According to r²SCAN+rVV10, Zr2PS2 in R-3m, rhombohedral has a plasma energy of 3.59 eV, an rms electron group velocity at EF of 5.62 ×10⁵ m/s, a figure of merit ρ0λ of 22.2 ×10⁻¹⁶ Ω m², a min. plasma freq. of 1.18 eV, a Drude plasma energy (maximum over directions) of 4.31 eV and a ρλ product along the best axis of 15.4 ×10⁻¹⁶ Ω m². At the DFT-r2SCAN level, Ca2Ir2Ga in C2/c, monoclinic shows a plasma energy of 2.67 eV, an rms electron group velocity at EF of 3.37 ×10⁵ m/s, a figure of merit ρ0λ of 25.6 ×10⁻¹⁶ Ω m², a min. plasma freq. of 2.36 eV, a Drude plasma energy (maximum over directions) of 3.04 eV and a ρλ product along the best axis of 22.1 ×10⁻¹⁶ Ω m². According to DFT-r2SCAN, Pd4AlSn in Pnma, orthorhombic has a plasma energy of 4.91 eV, an rms electron group velocity at EF of 6.76 ×10⁵ m/s, a figure of merit ρ0λ of 14.5 ×10⁻¹⁶ Ω m², a min. plasma freq. of 4.50 eV, a Drude plasma energy (maximum over directions) of 5.43 eV and a ρλ product along the best axis of 11.2 ×10⁻¹⁶ Ω m². At the r²SCAN+rVV10 level, YAgBi2 in P4/nmm, tetragonal shows a plasma energy of 4.72 eV, an rms electron group velocity at EF of 8.83 ×10⁵ m/s, a figure of merit ρ0λ of 22.1 ×10⁻¹⁶ Ω m², a min. plasma freq. of 2.92 eV, a Drude plasma energy (maximum over directions) of 5.40 eV and a ρλ product along the best axis of 18.1 ×10⁻¹⁶ Ω m². According to DFT-r2SCAN, Y2Pt3CuGe4 in P-4m2 has a plasma energy of 5.21 eV, an rms electron group velocity at EF of 6.69 ×10⁵ m/s, a figure of merit ρ0λ of 12.8 ×10⁻¹⁶ Ω m², a min. plasma freq. of 4.79 eV, a Drude plasma energy (maximum over directions) of 5.41 eV and a ρλ product along the best axis of 11.9 ×10⁻¹⁶ Ω m². According to DFT-r2SCAN, Y2Ru5B4 in Fmmm has a plasma energy of 3.17 eV, an rms electron group velocity at EF of 2.95 ×10⁵ m/s, a figure of merit ρ0λ of 15.7 ×10⁻¹⁶ Ω m², a min. plasma freq. of 2.71 eV, a Drude plasma energy (maximum over directions) of 3.91 eV and a ρλ product along the best axis of 11.9 ×10⁻¹⁶ Ω m². At the DFT-r2SCAN level, W2BeB in Amm2, orthorhombic shows a plasma energy of 6.06 eV, an rms electron group velocity at EF of 6.30 ×10⁵ m/s, a figure of merit ρ0λ of 9.19 ×10⁻¹⁶ Ω m², a min. plasma freq. of 5.34 eV, a Drude plasma energy (maximum over directions) of 6.66 eV and a ρλ product along the best axis of 7.69 ×10⁻¹⁶ Ω m². At the DFT-r2SCAN level, La2MnIr3As4 in P-4m2, tetragonal shows a plasma energy of 3.08 eV, an rms electron group velocity at EF of 4.29 ×10⁵ m/s, a figure of merit ρ0λ of 23.4 ×10⁻¹⁶ Ω m², a min. plasma freq. of 2.22 eV, a Drude plasma energy (maximum over directions) of 3.44 eV and a ρλ product along the best axis of 19.2 ×10⁻¹⁶ Ω m². According to DFT-r2SCAN, BaPd4Ge4 in I4/m, tetragonal has a plasma energy of 3.14 eV, an rms electron group velocity at EF of 4.96 ×10⁵ m/s, a figure of merit ρ0λ of 26.9 ×10⁻¹⁶ Ω m², a min. plasma freq. of 2.72 eV, a Drude plasma energy (maximum over directions) of 3.33 eV and a ρλ product along the best axis of 24.8 ×10⁻¹⁶ Ω m². At the DFT-r2SCAN level, Sc2MgPt4In in P4/mmm, tetragonal shows a plasma energy of 6.25 eV, an rms electron group velocity at EF of 7.43 ×10⁵ m/s, a figure of merit ρ0λ of 9.72 ×10⁻¹⁶ Ω m², a min. plasma freq. of 5.71 eV, a Drude plasma energy (maximum over directions) of 6.50 eV and a ρλ product along the best axis of 9.60 ×10⁻¹⁶ Ω m². According to DFT-r2SCAN, Ni5RhPt4 in P4/mmm, tetragonal has a plasma energy of 6.38 eV, an rms electron group velocity at EF of 4.71 ×10⁵ m/s, a figure of merit ρ0λ of 6.82 ×10⁻¹⁶ Ω m², a min. plasma freq. of 5.29 eV, a Drude plasma energy (maximum over directions) of 6.86 eV and a ρλ product along the best axis of 5.69 ×10⁻¹⁶ Ω m². At the DFT-r2SCAN level, Ca2Pd2P in C2/c, monoclinic shows a plasma energy of 1.66 eV, an rms electron group velocity at EF of 2.96 ×10⁵ m/s, a figure of merit ρ0λ of 56.8 ×10⁻¹⁶ Ω m², a min. plasma freq. of 1.22 eV, a Drude plasma energy (maximum over directions) of 2.06 eV and a ρλ product along the best axis of 40.3 ×10⁻¹⁶ Ω m². At the DFT-r2SCAN level, Ag4Zn4Ga in I4/mmm, tetragonal shows a plasma energy of 7.82 eV, an rms electron group velocity at EF of 12.5 ×10⁵ m/s, a figure of merit ρ0λ of 10.5 ×10⁻¹⁶ Ω m², a min. plasma freq. of 7.23 eV, a Drude plasma energy (maximum over directions) of 8.87 eV and a ρλ product along the best axis of 8.41 ×10⁻¹⁶ Ω m². According to DFT-r2SCAN, Ba4GeP in I41/amd, tetragonal has a plasma energy of 1.98 eV, an rms electron group velocity at EF of 5.22 ×10⁵ m/s, a figure of merit ρ0λ of 67.5 ×10⁻¹⁶ Ω m², a min. plasma freq. of 1.93 eV, a Drude plasma energy (maximum over directions) of 2.01 eV and a ρλ product along the best axis of 65.3 ×10⁻¹⁶ Ω m². At the DFT-r2SCAN level, Nb in P63/mmc, hexagonal shows a plasma energy of 3.02 eV, an rms electron group velocity at EF of 2.96 ×10⁵ m/s, a figure of merit ρ0λ of 18.6 ×10⁻¹⁶ Ω m², a min. plasma freq. of 2.73 eV, a Drude plasma energy (maximum over directions) of 3.15 eV and a ρλ product along the best axis of 17.4 ×10⁻¹⁶ Ω m². When Nb (Im-3m) is measured, the plasma energy is 7.21 eV (from infrared Drude fit, optical) and the product of resistivity and mean free path is 3.72 10⁻¹⁶ Ω m² (the material constant of Mayadas et al.). According to DFT-r2SCAN, Sc2SnS in R-3m, rhombohedral has a plasma energy of 3.74 eV, an rms electron group velocity at EF of 4.27 ×10⁵ m/s, a figure of merit ρ0λ of 16.7 ×10⁻¹⁶ Ω m², a min. plasma freq. of 2.63 eV, a Drude plasma energy (maximum over directions) of 4.18 eV and a ρλ product along the best axis of 13.9 ×10⁻¹⁶ Ω m².